B1 SrS, -0.5% [001] uniaxial strain | optB86b-vdW | atomic volume: 27.0 Å^3/atom [experimental value: unstrained SrS (Fm-3m): volume 27.27 Å³/atom (diffraction)]
CrB-type NiB, at a pressure of 3 GPa | PBEsol | atomic volume: 7.8 Å^3/atom [experimental value: NiB (Cmcm) at ambient pressure: volume 8.02 Å³/atom (diffraction)]
CuAu-ordered AlGaN2 | PBEsol | atomic volume: 10.9 Å^3/atom
beta-FeNaO2 | PBE0 | atomic volume: 13.6 Å^3/atom [experimental value: volume 13.60 Å³/atom (diffraction)]
alpha′-InAg3, at a pressure of 7.5 GPa | LDA | atomic volume: 16.2 Å^3/atom [experimental value: InAg3 (Pm-3m) at ambient pressure: volume 17.79 Å³/atom (diffraction)]
Ba2HgWO6 (space group I4/m) | HSE06 | atomic volume: 15.0 Å^3/atom
AlSrSiH (space group No. 156), under biaxial strain of -2.25% in the (0001) plane | PBEsol+D3(BJ) | atomic volume: 17.2 Å^3/atom
ZnLiP (space group No. 216) | LDA | atomic volume: 14.6 Å^3/atom [experimental value: volume 16.08 Å³/atom (diffraction)]
PaHfPt4 (space group I4mm) | r2SCAN | atomic volume: 18.6 Å^3/atom
tetragonal YC2 (space group I4/mmm) | SevenNet-0 (machine-learned potential) | atomic volume: 14.1 Å^3/atom [experimental value: volume 13.95 Å³/atom (diffraction)]
α-GeTe (space group No. 160) | r2SCAN | atomic volume: 27.9 Å^3/atom [experimental value: GeTe (Fm-3m): volume 27.27 Å³/atom (diffraction)]
NiCo2Ru2Si10 (space group No. 160), under biaxial strain of +3% in the (0001) plane | PBEsol | atomic volume: 13.9 Å^3/atom